DFT results

[r²SCAN] CrRu2Ir (P4/mmm, tetragonal): mean net atomic charge of Cr from Bader analysis = 0.99 e, mean net atomic charge of Ru from Bader analysis = -0.11 e, mean net atomic charge of Ir from Bader analysis = -0.77 e
[r²SCAN] Sc2SiTe (R-3m, rhombohedral): energy below which phonons contribute half of the electrical resistivity at 77 K = 15 meV
[AMSET (on r2SCAN's bands)] ordered Mg0.75Zn0.25S (P-43m, cubic): electron mobility (μ_e) in the PD = 161.9 cm²/(V s), photodiode hole mobility μ_h = 12.1 cm²/(V s)
[r²SCAN] HfRhAl (P-62m, hexagonal): cell volume per atom = 17 Å^3/atom
[r2SCAN+rVV10] CsTlCdTe2Se (Cc, monoclinic): formation energy = -0.7 eV atom⁻¹
[PBEsol] ordered YFe2Si1.5Ge0.5 (Amm2, orthorhombic), (001) plane strained biaxially by +2.4%, remaining dimensions unchanged: min. optical phonon freq. at Γ (imag. as negative) = 112.3 1/cm
[ωB97X] kawazulite (Bi2Te2Se), Sb incorporated on the Bi sublattice (SbBi), 1 in every 14 substituted: theoretical largest spacing between adjacent energy levels near the Fermi level = 4.616 eV, theoretical occupied-unoccupied gap = 4.616 eV [experimental value: undoped Bi2Te2Se (kawazulite, rhombohedral tetradymite-type, R-3m): band gap 0.3 eV (single crystal, 295 K, infrared reflectance with Kramers-Kronig analysis)]
[r²SCAN] crystalline Hf3AlN4 electrode on a-ZrO2, with 2 interfacial O atoms per nm² (remark: a learned potential made the glass): Φ_m,vac (separated metal slab) = 4.780 eV, ideal work of separation with unrelaxed surfaces = 4.855 J/m²
[r2SCAN+rVV10] Os(0001)/orthorhombic perovskite-structured NaTaO3(120): separation between the metal and substrate slabs = 1.58 Å
[r2SCAN+rVV10] orthorhombic NH4H2PO4: energy spacing of the two uppermost valence bands = 0.00 eV
[r2SCAN with spin–orbit coupling] rhombohedral Al4C3 (R-3m): spin splitting ΔE_VB = 0.00 meV, spin-splitting coefficient α_VB = 0.00 eV Å, spin-orbit-induced spin splitting in the conduction band = 0.00 meV, conduction band spin splitting parameter α_c = 0.00 eV Å
[HSE06] BaBi2O4 (C2/m, monoclinic), N incorporated on the O sublattice (NO), 4i position, fractional coordinates 0.08, 0, 0.17: E(3+/2+) - E_VBM = 0.97 eV, E_CBM - E(3+/2+) = 2.75 eV